Calculated properties

- AlHfBa (Cmcm, #63): PBEsol atomic volume 32.7 Å³ per atom
- Ga2TeS (P4/mmm), at 2 GPa: PBEsol atomic volume 20.6 Å³ per atom
- ZrPo (P6$_3$/mmc, #194): r2SCAN+SOC atomic volume 26.5 Å³ per atom; vs expt.: volume = 24.30 Å³/atom (diffraction)
- BiIn$_2$Ni$_3$ (P6/mmm, #191), +0.75% (0001) biaxial strain: PBEsol atomic volume 17.5 Å³ per atom
- Zn$_3$Ta (P4/mmm, #123): HSE06 atomic volume 15.2 Å³ per atom
- Al$_7$Cu$_2$Pt$_5$ (Cmmm, #65): PET-OMat-S (machine-learned potential) atomic volume 14.3 Å³ per atom
- AlB2 (P6/mmm): r²SCAN atomic volume 8.5 Å³ per atom
- Ni20Zn2GaB6 (Fm-3m): r²SCAN atomic volume 9.7 Å³ per atom
- HoTlRb$_2$F$_6$ (I4/m, #87): r²SCAN atomic volume 20.6 Å³ per atom
- BiCaK (P4/nmm, #129): WC atomic volume 39.9 Å³ per atom
- Sn$_9$Si (R3m, #160): PBEsol atomic volume 33.3 Å³ per atom
- TaFeB (Cmcm), at 8 GPa: PBEsol atomic volume 10.8 Å³ per atom